Computed values

compound	space group	case	functional	result	experiment
ZrNiGe	P63mc	(10-10) surface, 3.5 Å thick film	PBEsol+DMFT	electronic heat capacity coefficient γ 17.418 mJ/(mol K²)	-
CaPd2Ag	P4/mmm	-	r2SCAN	energy above hull 38 meV/atom; cohesive energy 3.79 eV/atom; states at Fermi level 0.27 per eV per atom; unenhanced Sommerfeld coefficient 2.56 mJ/(mol K²); density 8.44 g/cm³	-
La2IrPtC	P4/mmm	-	r2SCAN	energy above hull 75 meV/atom; cohesive energy 6.43 eV/atom; states at Fermi level 0.39 per eV per atom; unenhanced Sommerfeld coefficient 4.65 mJ/(mol K²); density 10.37 g/cm³; formation energy with spin-orbit coupling -0.748 eV/atom	-
HoMo3B7	Pnma	-	r2SCAN	energy above hull 0.0 meV/atom; states at Fermi level 0.24 per eV per atom; unenhanced Sommerfeld coefficient 6.2 mJ/(mol K²); density 8.05 g/cm³	-
V4Ir5Zn	P4/mmm	-	r2SCAN	energy above hull 30 meV/atom; cohesive energy 6.10 eV/atom; states at Fermi level 0.64 per eV per atom; unenhanced Sommerfeld coefficient 15.2 mJ/(mol K²); density 14.86 g/cm³; formation energy with spin-orbit coupling -0.522 eV/atom	-
Pt2CrAl	P4/mmm	-	r2SCAN	energy above hull 61 meV/atom; cohesive energy 5.34 eV/atom; states at Fermi level 0.26 per eV per atom; unenhanced Sommerfeld coefficient 2.48 mJ/(mol K²); density 13.32 g/cm³; formation energy with spin-orbit coupling -0.713 eV/atom	-
Ta2FeSi2	P4/mbm	at 4 GPa	PBEsol+DMFT	electronic heat capacity coefficient γ 2.215 mJ/(mol K²)	-
Al4AsP3	P3m1	-	PET-OMAD-S (machine-learned potential)	lowest optical phonon at the zone centre (negative if imaginary) 63.70 cm⁻¹; mean linear thermal expansion coefficient at 300 K 2.449 10⁻⁶/K; thermal expansion coefficient across the c axis at 300 K 1.974 10⁻⁶/K; thermal expansion coefficient along the c axis at 300 K 3.401 10⁻⁶/K; mean Grüneisen parameter at 300 K 0.352; heat capacity at constant pressure at 300 K 169.12 J/(mol K)	-
Pb	Fm-3m	-	r2SCAN	mean linear thermal expansion coefficient at 300 K 30.64 10⁻⁶/K; mean Grüneisen parameter at 300 K 3.046; heat capacity at constant pressure at 300 K 27.30 J/(mol K); entropy at 298.15 K 66.23 J/(mol K)	linear thermal expansion coefficient = 29 10⁻⁶/K (293 K, selected literature value), Grüneisen parameter = 2.78 (at normal volume (V/V0 = 1)), heat capacity = 26.9 J/(mol K) (face-centered cubic), standard entropy = 15.51 cal/(mol K) (fcc, 298 K)
Mg4Pt5Ga	P4/mmm	-	r2SCAN	energy above hull 30 meV/atom; cohesive energy 4.66 eV/atom; states at Fermi level 0.27 per eV per atom; unenhanced Sommerfeld coefficient 6.4 mJ/(mol K²); density 12.36 g/cm³; formation energy with spin-orbit coupling -0.816 eV/atom	-
Hf2Al3Ge3	P-4m2	-	r2SCAN	energy above hull 78 meV/atom; cohesive energy 4.72 eV/atom; states at Fermi level 0.40 per eV per atom; unenhanced Sommerfeld coefficient 7.52 mJ/(mol K²); density 8.00 g/cm³; formation energy with spin-orbit coupling -0.327 eV/atom	-
Ca3Ag8	C2/m	-	r2SCAN	energy above hull 52 meV/atom; cohesive energy 2.85 eV/atom; states at Fermi level 0.35 per eV per atom; unenhanced Sommerfeld coefficient 9.0 mJ/(mol K²); density 6.70 g/cm³	-
Nb2Te3	P21/m	-	r2SCAN	energy above hull 32 meV/atom; cohesive energy 4.46 eV/atom; states at Fermi level 0.42 per eV per atom; unenhanced Sommerfeld coefficient 5.00 mJ/(mol K²); density 7.48 g/cm³; formation energy with spin-orbit coupling -0.516 eV/atom	-
Y5GeS5	C2/m	-	r2SCAN	energy above hull 0.0 meV/atom; cohesive energy 5.73 eV/atom; states at Fermi level 0.19 per eV per atom; unenhanced Sommerfeld coefficient 4.8 mJ/(mol K²); density 4.26 g/cm³	-
Sc6PtSb2	P-62m	-	r2SCAN	energy above hull 20 meV/atom; cohesive energy 4.81 eV/atom; states at Fermi level 0.68 per eV per atom; unenhanced Sommerfeld coefficient 14.49 mJ/(mol K²); density 5.79 g/cm³; formation energy with spin-orbit coupling -0.929 eV/atom	-
ScPtZn	Cmcm	-	r2SCAN	energy above hull 0.0 meV/atom; cohesive energy 4.74 eV/atom; states at Fermi level 0.44 per eV per atom; unenhanced Sommerfeld coefficient 3.15 mJ/(mol K²); density 9.88 g/cm³; formation energy with spin-orbit coupling -1.002 eV/atom	-